Computed values

Task: estimate the DFT-HSE06 result for HfVO4 (C2/m).
Answer: electronic permittivity 4.18, refractive index 2.04, birefringence 0.100, reflectance below the gap 0.118 and electronic polarisability 9.57 Å³ per formula unit

Q: What does r2SCAN shifted to the HSE06 gap give for the calcium vanadium oxide Ca2V2O7 (C2/m)?
A: The refractive index at long wavelengths is 1.92, the electronic permittivity is 3.69, the refractive index at 589 nm is 1.97, the birefringence at long wavelengths is 0.087, the birefringence at 589 nm is 0.091 and the Abbe number is 25.

Q: What does rev-vdW-DF2 give for an atomically thin sheet of P (P-3m1) (1L nanosheet)?
A: The surface electron affinity is 4.38 eV.

Q: What does DFT-r2SCAN give for the zinc manganese sulfide Zn2MnS3 (Cc) (T = 300 K)?
A: The frequency below which heat is carried (50%) is 50 cm-1 and the frequency below which heat is carried (90%) is 83 cm-1.

Task: estimate the DFT-r2SCAN result for the gadolinium aluminum oxide Gd4Al4O11 (Pm).
Answer: formation energy -3.40 eV/atom

Task: estimate the r2SCAN+rVV10 result for PbS (100) (Fm-3m) on an InI (010) (Cmcm) substrate.
Answer: work of separation 0.38 J/m², shortest distance across 3.29 Å and interface dipole -0.09 eV

Task: estimate the HSE06@PBE result for Y3AlO6 (R3).
Answer: calculated smallest direct gap 6.481 eV

Task: estimate the DFT-r2SCAN result for Y8Ge5As (I-4).
Answer: elastic constant (C11) 146 GPa, elastic constant (C12) 39.0 GPa, elastic constant (C13) 34.4 GPa, elastic constant (C33) 145 GPa, elastic constant (C44) 35.4 GPa and elastic constant (C66) 36.9 GPa

Q: What does r2SCAN+rVV10 give for C9H10Cl2N2 (P-1)?
A: The mean electron effective mass is 15.00 m_e.

Task: estimate the r2SCAN with spin–orbit coupling result for holes in Sr2MgBi2 (Cmc21) (remark: The undoped crystal's own electrons and holes change the coefficient by 10 μV/K or more up to 10¹⁸ per cm³ at 600 K and up to 10¹⁹ at 900 K, and the second set's often at heavier doping and lower temperature too. Those values hang on the gap, and on giving electrons and holes the same relaxation time. r2SCAN usually makes a gap too narrow. HSE06 gives these bands a gap of 0.47 eV).
Answer: Seebeck coefficient at 900 K (doping 1e+19 per cm³) 337 μV/K, Seebeck coefficient at 900 K (doping 1e+20 per cm³) 192 μV/K and Seebeck coefficient at 900 K (doping 1e+21 per cm³) 58 μV/K

Q: What does r2SCAN+rVV10 give for a-Al0.5Hf0.33Y0.17O1.665 (remark: a learned potential made the glass)?
A: The electronic dielectric constant is 3.57 and the static dielectric constant is 14.3.

Task: estimate the r2SCAN with HSE06 band edges result for a substitutional Te atom in diamond cubic Si (Fd-3m) (growth conditions giving the lowest defect formation energy) (remark: further charges may be stable).
Answer: formation energy with Fermi level at valence band top (charge +2) 0.82 eV, formation energy with Fermi level at valence band top (charge +1) 1.47 eV and formation energy with Fermi level at valence band top (charge 0) 2.45 eV

Q: What does DFT-r2SCAN give for GaIn2N2As (P3m1) (remark: without LO-TO splitting)?
A: The highest zone-center phonon frequency is 597 cm-1.

Task: estimate the r2SCAN+rVV10 result for MgAl2O4 (100) (Fd-3m) on an InGaP2 (001) (P-4m2) [zincblende (100)] substrate, lattice match 3.
Answer: shortest distance across 1.90 Å

Q: What does the study of a defect in DD-RSH-CAM (with r2SCAN's lattice and size correction) give for interstitial Ta in LiNb3O8 (P21/c)?
A: The defect's acceptor level by DD-RSH-CAM, above the valence-band top is 5.03 eV.

Q: What does DFT-HSE06 give for H in an interstitial position in hafnium sulfide HfS3 (Cmcm)?
A: The transition level above valence band (+1/-1) is 1.04 eV and the transition level below conduction band (+1/-1) is 0.75 eV.

Task: estimate the DFT-r2SCAN result for BaTeO3 (Pnma).
Answer: calculated band gap 3.58 eV
When BaTeO3 (P21/m) is measured, the band gap is 3.7 eV (powder, diffuse reflectance).

Task: estimate the HSE06+D3 result for CO2 (Pa-3) (at 4 GPa).
Answer: calculated band gap 8.95 eV

Q: What does r2SCAN+rVV10 give for CsSrAsSe4 (P21)?
A: The density is 4.42 g/cm³, the energy above competing phases is -5 meV/atom and the cohesive energy is 3.50 eV/atom.

Q: What does DFT-r2SCAN give for intermetallic Sc4IrAu3 (P4/mmm)?
A: The mean Bader charge (Sc) is 1.66 e, the mean Bader charge (Ir) is -1.86 e and the mean Bader charge (Au) is -1.59 e.

Q: What does DFT-r2SCAN give for AgSnGe2Se4 (Fmm2)?
A: The states at Fermi level with spin-orbit coupling is 0.32 per eV per atom.

Task: estimate the DFT-r2SCAN result for the calcium tungsten oxide Ca2WO5 (C2).
Answer: hole mass (at 8° from c) 1.2 m_e, hole mass (at 8° from the normal to the bc plane) 5.0 m_e and hole mass (along b) 17 m_e

Task: estimate the r2SCAN+rVV10 result for Pb3O5Se (Cmc21).
Answer: calculated layer band gap 3.56 eV, calculated layer least direct gap 3.57 eV and calculated layer band gap with spin-orbit coupling 3.39 eV

Task: estimate the r2SCAN+rVV10 shifted to the HSE06 gap result for the cesium lanthanum terbium telluride Cs3LaTb2Te6 (C2/m).
Answer: refractive index at long wavelengths 2.45, electronic permittivity 6.01, refractive index at 589 nm 2.74, birefringence at long wavelengths 0.114, birefringence at 589 nm 0.211 and onset of direct absorption at 1 per μm 2.71 eV

Q: What does DFT-r2SCAN give for the lanthanum yttrium rhodium germanide LaYRh2Ge4 (C2/m) (remark: doubtful: a label or description may not fit the structure that was computed)?
A: The lattice constant a is 16.67 Å.

Q: What does DFT-r2SCAN give for the calcium bismuth zirconium oxide Ca2BiZrO6 (R3)?
A: The shear modulus is 59.6 GPa, the Young's modulus is 155 GPa, the Poisson ratio is 0.30, the density is 5.61 g/cm³, the hydrostatic bulk modulus is 126 GPa and the universal anisotropy index is 0.17.

Q: What does DFT-r2SCAN give for Zn2PN3 (Cmc21)?
A: The mean linear thermal expansion (100 K) is 1.7 ppm/K, the mean linear thermal expansion (200 K) is 3.7 ppm/K, the mean linear thermal expansion (300 K) is 5.1 ppm/K, the mean linear thermal expansion (400 K) is 5.9 ppm/K, the mean linear thermal expansion (500 K) is 6.5 ppm/K and the mean linear thermal expansion (700 K) is 7.0 ppm/K.

Q: What does HSE06+D3 give for Bi3AsTe6 (R3m)?
A: The volume is 30.6 Å³/atom.

Q: What does DFT-r2SCAN give for In4AsTe3 (I4/mmm)?
A: The volume is 28.3 Å³/atom.

Task: estimate the DFT-r2SCAN result for AuYSSe (Cmm2).
Answer: lowest optical phonon at the zone centre (negative if imaginary) -32.63 cm⁻¹

Task: estimate the r2SCAN+rVV10 result for the calcium lead titanium oxide CaPbTi2O6 (P4mm).
Answer: formation energy -3.03 eV/atom

Task: estimate the DFT-r2SCAN result for intermetallic YRh2Pt3 (Cmmm) (remark: metallic, and in good metals electrons carry most of the heat).
Answer: bulk over shear modulus 2.36, longitudinal sound speed 4.79 km/s, transverse sound speed 2.49 km/s, mean sound speed 2.79 km/s, Debye temperature 320 K and minimum lattice thermal conductivity 0.81 W/(m K)